Computed values

Ba3 Ca1 O12 Zr4 (space group #107) | HSE | theoretical least direct gap: 4.89 eV | theoretical band gap with spin-orbit coupling: 4.76 eV
MgZn4O5 (space group C2/m) | HSE | theoretical least direct gap: 3.59 eV | density: 6.28 g/cm³ | energy above competing phases: 104 meV/atom [experimental value: Zn0.8Mg0.2O (alloy, Fm-3m): smallest direct gap 4.73 eV (film, abstract says band gap)]
Ni1 O6 Pb2 W1 (space group #62) | r2SCAN+U | theoretical least direct gap: 3.02 eV
Cr1 K1 Se2 (space group #160) | HSE | theoretical least direct gap: 2.12 eV
Ba4 Cl6 O1 (space group #186) | HSE | theoretical least direct gap: 6.06 eV | density: 3.89 g/cm³ | energy above competing phases: -29 meV/atom [experimental value: density 4.01 g/cm³ (single crystal, X-ray density, X-ray diffraction)]
O4 Ti1 Zn2 (space group #95) | HSE | theoretical least direct gap: 4.17 eV [experimental value: O4 Ti1 Zn2 (cubic inverse spinel, Fd-3m): optical gap 3.56 eV (direct Tauc plot, phase assigned within multiphase powder, diffuse reflectance Tauc plot)]
Bi1 Br1 S1 (space group #62) | HSE | theoretical least direct gap: 2.67 eV | theoretical band gap with spin-orbit coupling: 1.90 eV | theoretical least direct gap with spin-orbit coupling: 1.91 eV [experimental value: band gap 1.95 eV (experimental value quoted from Springer Materials); Bi1 Br1 S1 (Pnma): smallest direct gap 1.97 eV (nanostructure, diffuse reflectance)]
CeAl2CmO6 (space group #44) | HSE | theoretical least direct gap: 3.88 eV
RbCuO2 (space group Cmcm) | r²SCAN | theoretical least direct gap: 1.74 eV
Al2 Ba2 O5 (space group #74) | r²SCAN | theoretical least direct gap: 3.22 eV
Tl2PuCl6 (space group C2/m) | r2SCAN+rVV10 | theoretical least direct gap: 1.24 eV | theoretical band gap with spin-orbit coupling: 1.14 eV
Ac4 O7 Pd1 (space group #12) | r²SCAN | theoretical least direct gap: 0.93 eV | theoretical band gap with spin-orbit coupling: 0.54 eV
Cd2 Mg1 Se4 Zn1 (space group #82) | HSE | theoretical least direct gap: 2.23 eV | theoretical band gap with spin-orbit coupling: 2.10 eV | theoretical least direct gap with spin-orbit coupling: 2.10 eV
ordered Rb0.75Na0.25Br (space group #65) | HSE | theoretical least direct gap: 5.32 eV | theoretical band gap with spin-orbit coupling: 5.15 eV | theoretical least direct gap with spin-orbit coupling: 5.15 eV
F7 Rb3 Rh1 (space group #8) | HSE | theoretical least direct gap: 2.36 eV
ordered InTe0.5S2.5 (space group #1) | GW (G0W0 from r2SCAN) | theoretical least direct gap: 3.00 eV | quasiparticle weight at valence top: 0.74 | quasiparticle weight at conduction bottom: 0.78 | theoretical band gap with spin-orbit coupling: 2.81 eV | theoretical least direct gap with spin-orbit coupling: 2.95 eV
O6 Rh1 Sr2 Ta1 (space group #225) | HSE | theoretical least direct gap: 3.31 eV | theoretical band gap with spin-orbit coupling: 3.26 eV | theoretical least direct gap with spin-orbit coupling: 3.26 eV
Cl4 Ga1 Hg2 Li1 (space group #70) | r2SCAN+rVV10 | theoretical least direct gap: 3.13 eV | theoretical band gap with spin-orbit coupling: 2.99 eV
Cl8 Rb6 Sn1 (space group #148) | r2SCAN+rVV10 | theoretical least direct gap: 4.18 eV | theoretical band gap with spin-orbit coupling: 3.99 eV
Rb2PbHfTe4 (space group P2/m) | HSE | theoretical least direct gap: 1.00 eV | theoretical band gap with spin-orbit coupling: 0.75 eV | theoretical least direct gap with spin-orbit coupling: 0.84 eV
Bi1 Rh1 Th1 (space group #216) | HSE | theoretical least direct gap: 1.08 eV | theoretical band gap with spin-orbit coupling: 0.89 eV | theoretical least direct gap with spin-orbit coupling: 0.99 eV
Ca2 Cs3 Pa1 Te6 (space group #12) | HSE | theoretical least direct gap: 2.41 eV | theoretical band gap with spin-orbit coupling: 2.02 eV | theoretical least direct gap with spin-orbit coupling: 2.09 eV
blödite-type Na2Cd(SO4)2·4H2O | HSE | theoretical least direct gap: 6.40 eV | theoretical band gap with spin-orbit coupling: 6.32 eV
Sr2ZnGe2O7 (space group P-421m) | r²SCAN | theoretical least direct gap: 3.80 eV [experimental value: band gap 4.31 eV (powder, 295 K, diffuse reflectance)]